MnP$_{2}$O$_{5}$F$_{2}$ [C2] by PBEsol+U+V → d share of the valence-band top by PBEsol+U+V 29 %, mean U by linear response 7.18 eV, mean V to the ligands by linear response 1.27 eV
indium copper antimonide (InCu$_{2}$Sb) [P$\bar{6}$m2] by DFT (r2SCAN) → phonon-limited resistivity at 300 K 7.9 μΩ cm
Rb$_{4}$I$_{3}$Br [Cmmm] by the RPA on the volume (on PBEsol's orbitals) → volume by the RPA 46.52 Å³ per atom
W [Im-3m] by DFT (PBEsol) → density of states within about 0.4 eV of the Fermi level 0.474 states/eV per atom, Drude plasma energy (mean over directions) 7.790 eV, resistivity times mean free path, ρλ (mean over directions) 7.885 10⁻¹⁶ Ω m²; vs observed: plasma energy = 7 eV (infrared surface-wave interferometry); W (Im-3m): product of resistivity and mean free path = 10.1 10⁻¹⁶ Ω m² (film, by Fuchs' model, Fuchs-Sondheimer fit of resistivity against thickness)
LiAgTe2F10 [C2] by r2SCAN+D4 → density 4.42 g/cm³, energy above competing phases 20 meV/atom
scandium indium nitride (Sc$_{3}$In$_{2}$N$_{5}$) [C2/m], (100) surface, 14.0 Å slab by DFT (LDA) → surface ionization energy 3.91 eV
Hf2Pd [I4/mmm] by DFT (PBEsol) → resistivity times mean free path, ρλ (in the basal plane) 12.09 10⁻¹⁶ Ω m², resistivity times mean free path, ρλ (along c) 12.18 10⁻¹⁶ Ω m²
PdP$_{4}$S$_{5}$ [Pbca] by r2SCAN+rVV10 → static dielectric constant 8.0
sodium arsenide (Na$_{3}$As) [P6$_{3}$/mmc] by r2SCAN+rVV10 → theoretical least direct gap 0.68 eV
Rb2CaSi4 [P21/m] by hybrid DFT (HSE06) → theoretical least direct gap 2.10 eV
potassium platinum telluride (K$_{2}$PtTe$_{2}$) [Immm] by hybrid DFT (HSE06) → theoretical least direct gap 2.19 eV, density 5.33 g/cm³, energy above competing phases -53 meV/atom
lithium magnesium gold carbide (LiMgAuC$_{4}$) [C2] by DFT (r2SCAN) → net magnetic moment 0.00 μB/atom